compound & symmetry & functional & orientation-averaged shear modulus G [GPa] & isotropic Young's modulus [GPa] & ν_iso & c11 [GPa] & c12 [GPa] & c13 [GPa] & lab value \\
\hline
CuSe3Br & Pmna & AM05 & 8.17 & 21.1 & 0.292 & 68.9 & 8.9 & 15.6 & - \\
YAP (AlYO3) & - & hybrid DFT (HSE06) & 125 & 314 & 0.251 & 321 & 140 & 131 & - \\
euclase (BeAlSiO5H) & - & BLYP & 90.1 & 223 & 0.236 & 257 & 73.7 & 93.0 & - \\
Be & P6_3/mmc & BEEF-vdW & 157 & 332 & 0.0573 & 305 & 32.0 & 11.9 & shear modulus = 140 GPa (polycrystal, extruded structural-grade beryllium), Young's modulus = 300 GPa (hcp, 293 K), Poisson's ratio = 0.05 (293 K), C11 = 292 GPa (single crystal), C12 = 27 GPa (hexagonal, single crystal, 298 K, adiabatic), C13 = 14 GPa (single crystal, 300 K) \\